r²SCAN+rVV10 gives Ag3NbSe4 [No. 215] (300 K) a κL of 1.8 W/m-K, a lattice thermal conductivity without isotope scattering of 1.8 W/m-K, a polycrystalline lattice thermal conductivity (100 nm grain size) of 1.1 W/m-K, a phonon thermal diffusivity of 1.3 mm²/s, a CV/V of 1.37 MJ/(m³ K) and a heat-capacity-weighted anharmonic linewidth (% of frequency) of 2.8.

In experiments on InTe (I4/mcm), the thermal conductivity is 1 W/(m K) (300 K). r²SCAN+rVV10 gives InTe [No. 166] (300 K) a κL of 4.9 W/m-K, a lattice thermal conductivity without isotope scattering of 5.0 W/m-K, a polycrystalline lattice thermal conductivity (100 nm grain size) of 2.6 W/m-K, a phonon thermal diffusivity of 4.4 mm²/s, a CV/V of 1.12 MJ/(m³ K) and a heat-capacity-weighted anharmonic linewidth (% of frequency) of 1.2.

r²SCAN+rVV10 gives LiCaBi [Pnma] (at 300 K) a κL of 3.3 W/m-K, a lattice thermal conductivity without isotope scattering of 3.4 W/m-K, a polycrystalline lattice thermal conductivity (100 nm grain size) of 2.1 W/m-K, a phonon thermal diffusivity of 2.2 mm²/s, a CV/V of 1.50 MJ/(m³ K) and a heat-capacity-weighted anharmonic linewidth (% of frequency) of 1.5.

r2SCAN predicts that YGeF7 [P21] (at 300 K) has a κL of 1.7 W/m-K, a lattice thermal conductivity without isotope scattering of 1.7 W/m-K, a polycrystalline lattice thermal conductivity (100 nm grain size) of 1.5 W/m-K, a phonon thermal diffusivity of 0.66 mm²/s, a CV/V of 2.53 MJ/(m³ K) and a heat-capacity-weighted anharmonic linewidth (% of frequency) of 3.6.

r²SCAN+rVV10 predicts that Sr4OI6 [P63mc] (at 300 K) has an a-axis lattice thermal conductivity of 0.56 W/m-K, a lattice thermal conductivity along [010] of 0.56 W/m-K and a c-axis phonon thermal conductivity kph of 0.68 W/m-K.

r²SCAN+U gives NiIrTeO6 [P-31c] (at 300 K) a κL of 9.6 W/m-K, a lattice thermal conductivity without isotope scattering of 9.7 W/m-K, a polycrystalline lattice thermal conductivity (100 nm grain size) of 5.8 W/m-K, a phonon thermal diffusivity of 3.4 mm²/s, a CV/V of 2.79 MJ/(m³ K) and a heat-capacity-weighted anharmonic linewidth (% of frequency) of 1.3.

r2SCAN gives leningradite PbCu3V2O8Cl2 (300 K) an a-axis lattice thermal conductivity of 1.6 W/m-K, a lattice thermal conductivity along [010] of 1.1 W/m-K and a c-axis phonon thermal conductivity kph of 1.8 W/m-K.

r2SCAN gives Sr2Hf7O16 [No. 148] (300 K) a κL of 5.9 W/m-K, a lattice thermal conductivity without isotope scattering of 5.9 W/m-K, a polycrystalline lattice thermal conductivity (100 nm grain size) of 3.8 W/m-K, a phonon thermal diffusivity of 2.3 mm²/s, a CV/V of 2.57 MJ/(m³ K) and a heat-capacity-weighted anharmonic linewidth (% of frequency) of 2.4.

r2SCAN predicts that La3WO6(BO3) [No. 173] (600 K) has a κL of 1.1 W/m-K, a lattice thermal conductivity without isotope scattering of 1.1 W/m-K, a polycrystalline lattice thermal conductivity (100 nm grain size) of 1.0 W/m-K, a phonon thermal diffusivity of 0.38 mm²/s, a CV/V of 2.77 MJ/(m³ K) and a heat-capacity-weighted anharmonic linewidth (% of frequency) of 7.4.

r2SCAN gives Cu2MgO3 [Pmmn] (at 600 K) an a-axis lattice thermal conductivity of 10 W/m-K, a lattice thermal conductivity along [010] of 7.9 W/m-K and a c-axis phonon thermal conductivity kph of 6.0 W/m-K.

r²SCAN+U predicts that MgNiP2O7 [No. 2] (300 K) has a κL of 5.8 W/m-K, a lattice thermal conductivity without isotope scattering of 5.9 W/m-K, a polycrystalline lattice thermal conductivity (100 nm grain size) of 4.1 W/m-K, a phonon thermal diffusivity of 2.4 mm²/s, a CV/V of 2.48 MJ/(m³ K) and a heat-capacity-weighted anharmonic linewidth (% of frequency) of 1.8.

r²SCAN+U predicts that CuFeAlO4 [No. 91] (300 K) has an a-axis lattice thermal conductivity of 3.8 W/m-K, a lattice thermal conductivity along [010] of 3.8 W/m-K and a c-axis phonon thermal conductivity kph of 4.1 W/m-K.